Simulation summary

LAK predicts that Mn<sub>3</sub>B<sub>4</sub> in No. 71 has a site-resolved spin magnetic moment of Mn of 2.78 μB. When it is measured, the ordered moment is 0.44 μB (orthorhombic, for Mn, 4.2 K, Mn II site).
optB86b-vdW gives BiMnO<sub>3</sub> in No. 15 a site-resolved spin magnetic moment of Mn of 3.43 μB. Measurements on BiMnO3 (monoclinic perovskite, C2) find an ordered moment of 3.2 μB (for Mn, 20 K, neutron powder diffraction).
DFT (PBEsol) predicts that spinel MnFe<sub>2</sub>O<sub>4</sub> has a site-resolved spin magnetic moment of Mn of 2.83 μB and a site-resolved spin magnetic moment of Fe of 3.51 μB. Measurements on MnFe2O4 (Fd-3m) find an ordered moment of 4.6 μB (spinel, for Mn, 4.2 K, tetrahedral A-site average, about 81% Mn, rest Fe, neutron diffraction) and an ordered moment of 4.6 μB (spinel, powder, for Fe, 4.2 K, mean over octahedral B site, mostly Fe, some Mn, neutron diffraction).
rVV10 predicts that BaMnF<sub>4</sub> in No. 36 has a site-resolved spin magnetic moment of Mn of 4.07 μB. Experimentally, it has an ordered moment of 4.8 μB (for Mn, neutron diffraction).
LAK gives Be<sub>3</sub>Mn<sub>4</sub>Si<sub>3</sub>O<sub>12</sub>S in No. 218 a site-resolved spin magnetic moment of Mn of 4.09 μB.
vdW-DF-cx predicts that iseite (Mn<sub>2</sub>Mo<sub>3</sub>O<sub>8</sub>) has a site-resolved spin magnetic moment of Mn of 3.87 μB and a site-resolved spin magnetic moment of Mo of 0.01 μB. In the lab, it shows an ordered moment of 4.2 μB (for Mn, with the two Mn sites' moments constrained to be equal, at 2 K, by neutron diffraction, on a powder).